DFT results

Compound & Space group & Theory & Volume per atom [Å^3/atom] & measured \\
\hline
(NH$_{4}$)$_{2}$TiF$_{6}$ & P$\bar{3}$m1 & r2SCAN+rVV10 & 8.0 & volume 8.39 Å³/atom (diffraction) \\